r²SCAN predicts that D019 Ni<sub>3</sub>Al has a main component V<sub>zz</sub> of the EFG tensor at Ni of -2.50 ×10²¹ V/m², an asymmetry parameter η of the Ni EFG tensor of 0.37, an abs(C<sub>Q</sub>) for Ni of 9.80 MHz, a position of the highest-frequency peak in the nickel NQR spectrum of 5.01 MHz, a main component V<sub>zz</sub> of the EFG tensor at Al of -0.30 ×10²¹ V/m² and an asymmetry parameter η of the Al EFG tensor of 0.36.
r²SCAN gives Sc8Sb (space group I4/mmm) a main component V<sub>zz</sub> of the EFG tensor at Sb of -3.71 ×10²¹ V/m², an asymmetry parameter η of the Sb EFG tensor of 0.00, an abs(C<sub>Q</sub>) for Sb of 48.8 MHz and a position of the highest-frequency peak in the antimony NQR spectrum of 14.6 MHz.
r²SCAN predicts that NbSiSb (space group P4/nmm) has a main component V<sub>zz</sub> of the EFG tensor at Nb of -5.82 ×10²¹ V/m², an asymmetry parameter η of the Nb EFG tensor of 0.00, an abs(C<sub>Q</sub>) for Nb of 45.0 MHz, a position of the highest-frequency peak in the niobium NQR spectrum of 7.51 MHz, a main component V<sub>zz</sub> of the EFG tensor at Si of -4.92 ×10²¹ V/m² and an asymmetry parameter η of the Si EFG tensor of 0.00.
r2SCAN+rVV10 predicts that RaH<sub>2</sub>Br<sub>4</sub> (space group Fdd2) has a main component V<sub>zz</sub> of the EFG tensor at Ra of -15.8 ×10²¹ V/m², an asymmetry parameter η of the Ra EFG tensor of 0.14, a main component V<sub>zz</sub> of the EFG tensor at H of 0.88 ×10²¹ V/m², an asymmetry parameter η of the H EFG tensor of 0.04, an abs(C<sub>Q</sub>) for H of 0.061 MHz and a position of the highest-frequency peak in the hydrogen NQR spectrum of 0.046 MHz.
r2SCAN+rVV10 predicts that Sr(OH)<sub>2</sub>·H<sub>2</sub>O (space group Pmc2<sub>1</sub>) has a main component V<sub>zz</sub> of the EFG tensor at Sr of 4.43 ×10²¹ V/m², an asymmetry parameter η of the Sr EFG tensor of 0.71, an abs(C<sub>Q</sub>) for Sr of 32.7 MHz and a position of the highest-frequency peak in the strontium NQR spectrum of 5.21 MHz.
r2SCAN+rVV10 predicts that Ag<sub>5</sub>ICl<sub>8</sub> (space group I-4m2) has a main component V<sub>zz</sub> of the EFG tensor at I of -145 ×10²¹ V/m², an asymmetry parameter η of the I EFG tensor of 0.00, an abs(C<sub>Q</sub>) for I of 2417 MHz and a position of the highest-frequency peak in the iodine NQR spectrum of 725 MHz.
r²SCAN gives NbNi<sub>4</sub>Rh intermetallic (space group F-43m) a main component V<sub>zz</sub> of the EFG tensor at Nb of 0.00 ×10²¹ V/m², a main component V<sub>zz</sub> of the EFG tensor at Ni of 0.15 ×10²¹ V/m², an asymmetry parameter η of the Ni EFG tensor of 0.00, an abs(C<sub>Q</sub>) for Ni of 0.589 MHz, a position of the highest-frequency peak in the nickel NQR spectrum of 0.295 MHz and a main component V<sub>zz</sub> of the EFG tensor at Rh of 0.00 ×10²¹ V/m².
r²SCAN predicts that TbReB<sub>4</sub> (terbium rhenium boride) (space group Pbam) has a main component V<sub>zz</sub> of the EFG tensor at Re of 9.37 ×10²¹ V/m², an asymmetry parameter η of the Re EFG tensor of 0.49, an abs(C<sub>Q</sub>) for Re of 439 MHz and a position of the highest-frequency peak in the rhenium NQR spectrum of 126 MHz.
r2SCAN+rVV10 predicts that WMoS<sub>4</sub> (tungsten molybdenum sulfide) (space group P-6m2) has a main component V<sub>zz</sub> of the EFG tensor at W of -17.7 ×10²¹ V/m², an asymmetry parameter η of the W EFG tensor of 0.00, a main component V<sub>zz</sub> of the EFG tensor at Mo of -7.80 ×10²¹ V/m², an asymmetry parameter η of the Mo EFG tensor of 0.00, an abs(C<sub>Q</sub>) for Mo of 4.15 MHz and a position of the highest-frequency peak in the molybdenum NQR spectrum of 1.24 MHz.
In the lab, LaOs4Sb12 (Im-3) shows a field gradient asymmetry of 0.45 (for Sb, at 4.2 K, by nuclear quadrupole resonance, on a powder). r²SCAN predicts that skutterudite LaOs<sub>4</sub>Sb<sub>12</sub> has a main component V<sub>zz</sub> of the EFG tensor at La of 0.00 ×10²¹ V/m², a main component V<sub>zz</sub> of the EFG tensor at Sb of -21.7 ×10²¹ V/m², an asymmetry parameter η of the Sb EFG tensor of 0.41, an abs(C<sub>Q</sub>) for Sb of 285 MHz and a position of the highest-frequency peak in the antimony NQR spectrum of 82.8 MHz.
r²SCAN predicts that CaPb(BO<sub>3</sub>)<sub>2</sub> (space group R-3) has a main component V<sub>zz</sub> of the EFG tensor at Ca of -2.36 ×10²¹ V/m², an asymmetry parameter η of the Ca EFG tensor of 0.00, an abs(C<sub>Q</sub>) for Ca of 2.33 MHz, a position of the highest-frequency peak in the calcium NQR spectrum of 0.499 MHz, a main component V<sub>zz</sub> of the EFG tensor at Pb of -2.53 ×10²¹ V/m² and an asymmetry parameter η of the Pb EFG tensor of 0.00.
r2SCAN+U predicts that lithiomarsturite (LiCa<sub>2</sub>Mn<sub>2</sub>Si<sub>5</sub>O<sub>14</sub>(OH)) has a main component V<sub>zz</sub> of the EFG tensor at Li of 0.174 ×10²¹ V/m², an asymmetry parameter η of the Li EFG tensor of 0.25, an abs(C<sub>Q</sub>) for Li of 0.168 MHz, a position of the highest-frequency peak in the lithium NQR spectrum of 0.085 MHz, a main component V<sub>zz</sub> of the EFG tensor at H of 1.49 ×10²¹ V/m² and an asymmetry parameter η of the H EFG tensor of 0.20.
r²SCAN predicts that ScCo2P2 (space group P4/nmm) has a main component V<sub>zz</sub> of the EFG tensor at Sc of 0.29 ×10²¹ V/m², an asymmetry parameter η of the Sc EFG tensor of 0.00, an abs(C<sub>Q</sub>) for Sc of 1.53 MHz and a position of the highest-frequency peak in the scandium NQR spectrum of 0.327 MHz.
r2SCAN+rVV10 predicts that BaCaPBr (space group R3m) has a main component V<sub>zz</sub> of the EFG tensor at Ba of 0.55 ×10²¹ V/m², an asymmetry parameter η of the Ba EFG tensor of 0.00, an abs(C<sub>Q</sub>) for Ba of 3.12 MHz, a position of the highest-frequency peak in the barium NQR spectrum of 1.56 MHz, a main component V<sub>zz</sub> of the EFG tensor at Ca of 2.33 ×10²¹ V/m² and an asymmetry parameter η of the Ca EFG tensor of 0.00.
r2SCAN+rVV10 gives C<sub>8</sub>H<sub>7</sub>BF<sub>3</sub>K (space group Pca2<sub>1</sub>) a main component V<sub>zz</sub> of the EFG tensor at K of 2.19 ×10²¹ V/m², an asymmetry parameter η of the K EFG tensor of 0.07, an abs(C<sub>Q</sub>) for K of 3.19 MHz, a position of the highest-frequency peak in the potassium NQR spectrum of 1.60 MHz, a main component V<sub>zz</sub> of the EFG tensor at B of -1.82 ×10²¹ V/m² and an asymmetry parameter η of the B EFG tensor of 0.08.
r2SCAN+rVV10 predicts that BaGa<sub>2</sub>Se<sub>4</sub> (barium gallium selenide) (space group Cccm) has a main component V<sub>zz</sub> of the EFG tensor at Ba of 5.35 ×10²¹ V/m², an asymmetry parameter η of the Ba EFG tensor of 0.26, an abs(C<sub>Q</sub>) for Ba of 30.5 MHz, a position of the highest-frequency peak in the barium NQR spectrum of 15.4 MHz, a main component V<sub>zz</sub> of the EFG tensor at Ga of -1.76 ×10²¹ V/m² and an asymmetry parameter η of the Ga EFG tensor of 0.30.